First-principles data

CaNiH3 (Pm-3m) | AM05 | density of states within about 0.2 eV of the Fermi energy: 0.165 states/eV per atom
Li (No. 229), (111) biaxial strain, ε = -0.75% | LDA | density of states within about 0.2 eV of the Fermi energy: 0.490 states/eV per atom | ⟨vF⟩: 8.191 10⁵ m/s | isotropically averaged Drude plasma energy: 6.689 eV | Drude ħω_p (ab-plane component): 6.704 eV | ωp ∥ c: 6.660 eV | directionally averaged resistivity–mean free path product: 9.346 10⁻¹⁶ Ω m² [expt.: unstrained Li (Im-3m): plasma energy 6.4 eV (by fitting optical data), plasma energy 6.4 eV (Drude fit to optical data)]
BaBi3 (No. 221) | r2SCAN (remark: doubtful) | density of states within about 0.2 eV of the Fermi energy: 0.562 states/eV per atom | ⟨vF⟩: 8.363 10⁵ m/s
D022 NbAl3, at a pressure of 10 GPa | PBE (remark: doubtful) | density of states within about 0.2 eV of the Fermi energy: 0.122 states/eV per atom